DFT results

According to r2SCAN+rVV10 with HSE06 band edges, the Ga<sub>2</sub>O<sub>3</sub> (100) (C2/m)/Ca<sub>3</sub>WO<sub>6</sub> (001) (P2<sub>1</sub>/c) heterointerface has a valence band offset of the film with respect to the substrate of -0.51 eV and a conduction band offset of the film with respect to the substrate of -0.96 eV. At the LAK level, Cu<sub>3</sub>Ni [No. 194] shows a D(E) averaged from about 0.2 eV below to about 0.2 eV above E<sub>F</sub> of 0.453 states/eV per atom. According to r²SCAN, 59.9SiO<sub>2</sub>-13B<sub>2</sub>O<sub>3</sub>-16.9GeO<sub>2</sub>-10.2ZrO<sub>2</sub> glass (mol%) (remark: a learned potential made the glass) has a static relative permittivity ε<sub>r</sub> of 5.066. According to HSE, YAgZrS<sub>4</sub> [No. 74] has a theoretical smallest valence-to-conduction band separation at the same k-point of 1.45 eV and a theoretical fundamental gap including spin–orbit effects of 1.45 eV. According to r2SCAN+U, Magnéli phase Ti<sub>7</sub>O<sub>13</sub> has a 44 component of the elastic stiffness tensor in Voigt notation of 82.5 GPa, a 55 component of the elastic stiffness tensor in Voigt notation of 105 GPa, a 66 component of the elastic stiffness tensor in Voigt notation of 101 GPa, a 14 component of the elastic stiffness tensor in Voigt notation of -13.8 GPa, a 15 component of the elastic stiffness tensor in Voigt notation of -11.3 GPa and a 16 component of the elastic stiffness tensor in Voigt notation of -28.5 GPa. At the r2SCAN+U level, PbCoPaO5 [C2/c] shows a largest sphere-integrated spin magnetisation of 2.86 μ_B. According to r²SCAN, 42.9Al<sub>2</sub>O<sub>3</sub>-28.6TiO<sub>2</sub>-18.6SrO-10HfO<sub>2</sub> glass (mol%) (remark: a learned potential made the glass) has a static relative permittivity ε<sub>r</sub> of 12.602. At the r²SCAN level, Ba2Mg5Ag5 [Pmmm] shows a G of 18.4 GPa, an E of 48.3 GPa, a Poisson ratio (ν) of 0.31, a density of 5.20 g/cm^3, a K of 42.2 GPa and a universal anisotropy index A^U of 0.49. According to r²SCAN, Th<sub>2</sub>NbB<sub>6</sub>C<sub>3</sub> [No. 191] has a reflectance at 450 nm of 40 %, a reflectance at 550 nm of 42 %, a reflectance at 633 nm of 55 % and a reflectance at 650 nm of 54 %. At the r²SCAN level, Ba<sub>4</sub>SrIn<sub>5</sub>Sn [No. 187] shows a Fermi-level density of states of 0.31 per eV per atom. At the r2SCAN+rVV10 level, AgTe [C2/m] shows an Ag 4d partial density of states at the Fermi level per eV per Ag atom of 0.058, a Te 5s partial density of states at the Fermi level per eV per Te atom of 0.015 and a Te 5p partial density of states at the Fermi level per eV per Te atom of 0.45. According to a dielectric-dependent hybrid + SOC, Sr0.5Pb0.5TiO3/SrTiO3 on NaTaO3(001) (remark: this method failed a lab check: barrier for electrons) has a conduction band offset of the second layer with respect to the first layer of 0.055 eV. According to r²SCAN, SrMg4Au [Pmma] has a closest Mg–Au contact distance of 2.69 Å and a closest Sr–Au contact distance of 3.19 Å. According to HSE, the hafnium–vacancy complex (HfY–VO) in cubic yttrium oxide (remark: at or just beyond a band edge in HSE06) has a (3-/2-) thermodynamic transition level above the valence band edge of 6.01 eV and a (3-/2-) thermodynamic transition level below the conduction band edge of -0.35 eV. At the BEEF-vdW level, Zr<sub>3</sub>S<sub>3</sub>Se<sub>2</sub>Te [No. 156] shows a V/N of 26.9 A^3/atom. According to MACE-MPA-0 (machine-learned potential), In<sub>2</sub>Ga<sub>3</sub>P<sub>4</sub>As [No. 8] has a G<sub>Hill</sub> of 34.98 GPa, an isotropic Young's modulus in the Voigt–Reuss–Hill (VRH) scheme of 90.14 GPa, a ν<sub>H</sub> of 0.289, a theoretical Vickers hardness (H<sub>v</sub>, empirical model) of 5.281 GPa, a longitudinal wave speed c<sub>L</sub> in a polycrystal of 5.126 km/s and a v<sub>t</sub> (polycrystal) of 2.795 km/s. At the r2SCAN+rVV10 level, C12H19N5O2 [P-1] shows an energy above the convex hull of 214 meV atom⁻¹, a cohesive energy per atom of 4.53 eV per atom and a density of 1.49 g/cm^3. At the r²SCAN level, Ir5In3 [Cmmm] (remark: metallic, and in good metals electrons carry most of the heat) shows a bulk/shear modulus ratio of 2.64, a longitudinal sound velocity v<sub>L</sub> of 4.52 km/s, a transverse elastic wave velocity v<sub>t</sub> of 2.27 km/s, a v<sub>m</sub> of 2.54 km/s, a Debye temperature of 300 K and a theoretical minimum κ<sub>L</sub> of 0.79 W/(m·K). According to r²SCAN, a random alloy of Ti0.75Re0.25 [P63/mmc] (remark: The cell didn't keep the structure that is given, since the atoms of one kind of site moved 0.41 Å together, its atoms lie 0.40 Å (rms) from their sites and it was strained by 11%, so its values are those of a distorted form) has an alloy mixing energy E<sub>mix</sub> of -198.6 meV atom⁻¹, a solid-solution interaction parameter W of -1.059 eV per shared site, a density of 8.50 g/cm^3 and a volume expansion relative to Vegard's rule of -1.2 %. At the r²SCAN level, MgTa2Zr [P4mm] (on the lattice of MgHf2Zr) shows a resistivity–mean free path product in the basal plane of 10.40 10⁻¹⁶ Ω m² and a ρλ along the c-axis of 34.85 10⁻¹⁶ Ω m². At the r²SCAN level, K<sub>2</sub>Cu<sub>2</sub>NpS<sub>4</sub> [No. 12] shows a Bader volume averaged over K sites of 21.0 Å³, a Bader volume averaged over Cu sites of 13.1 Å³, a Bader volume averaged over Np sites of 18.8 Å³ and a Bader volume averaged over S sites of 28.4 Å³. According to r2SCAN with HSE06 band edges, interstitial Mg in diamond-cubic Ge [Fd-3m] (in the growth that favours it most) (remark: further charges may be stable) has a defect formation energy with E<sub>F</sub> halfway between the VBM and CBM of 2.51 eV. At the r²SCAN level, Rh<sub>5</sub>PdAl<sub>6</sub> [No. 71] shows a Rh 4d partial density of states at the Fermi level per eV per Rh atom of 0.60, a Pd 4d partial density of states at the Fermi level per eV per Pd atom of 0.46 and an Al 3p partial density of states at the Fermi level per eV per Al atom of 0.26. According to r²SCAN, Zn2GeF8 [C2/m] has a fluorine 2p occupation number per atom of 5.7 and a centroid of the occupied F 2p PDOS (E<sub>VBM</sub> = 0) of -2.53 eV. According to GGA-PBEsol, NbB<sub>4</sub> [No. 71] has a lowest Γ-point phonon frequency excluding acoustic modes (imaginary reported as negative) of 331.3 cm⁻¹. According to r²SCAN, MnNi<sub>3</sub>Ga<sub>2</sub> [No. 164] (+1.5% biaxial (0001) strain at constant perpendicular cell length) has a lowest Γ-point phonon frequency excluding acoustic modes (imaginary reported as negative) of 80.01 cm⁻¹. According to r²SCAN, Hf<sub>3</sub>CoCu<sub>2</sub>Al<sub>3</sub> [No. 189] has a Hf 5d partial density of states at the Fermi level per eV per Hf atom of 0.87, a Co 3d partial density of states at the Fermi level per eV per Co atom of 0.84, a Cu 3d partial density of states at the Fermi level per eV per Cu atom of 0.17 and an Al 3p partial density of states at the Fermi level per eV per Al atom of 0.33. At the r²SCAN level, Fe<sub>7</sub>Cr<sub>6</sub> [No. 166] ((0001) in-plane biaxial strain of +2%) (remark: doubtful) shows a theoretical VBM–CBM gap of 0.00 eV. According to r2SCAN+rVV10 with HSE06 band edges, the KLaTe<sub>2</sub> (0001) (R-3m)/La<sub>3</sub>TaO<sub>7</sub> (110) (Cmcm) heterointerface has a valence band offset of the film with respect to the substrate of 1.57 eV and a conduction band offset of the film with respect to the substrate of -1.40 eV. At the SevenNet-l3i5+D3(BJ) (machine-learned potential) level, triclinic Ca2LaRuO6 (calcium lanthanum ruthenium oxide) [P-1, No. 2] (remark: not the ground state; doubtful) shows a lowest Γ-point phonon frequency excluding acoustic modes (imaginary reported as negative) of 87.99 cm⁻¹. Experiment gives PdSe2 (Pbca) a thermal conductivity of 25.35 W/(m K) (nanostructure, 7.2 nm, in the basal plane, 295 K, micro-Raman thermometry). According to r2SCAN+rVV10, orthorhombic PdSe2 [Pbca] (at 300 K) has a phononic part of the thermal conductivity of 9.1 W/(m·K), a k<sub>L</sub> (no isotope scattering) of 9.4 W/(m·K), a lattice thermal conductivity including grain-boundary scattering (100 nm grains) of 5.7 W/(m·K), a thermal diffusivity of the lattice of 5.1 mm²/s, a constant-volume volumetric heat capacity ρc_v of 1.79 MJ/(m³ K) and a heat-capacity-weighted anharmonic linewidth (% of frequency) of 0.81. At the r²SCAN level, CrMnRu [No. 74] shows a hyperbolic bandwidth of 0.00 eV and an avg. Im ε<sub>inter</sub> for λ from 800 to 2500 nm of 65.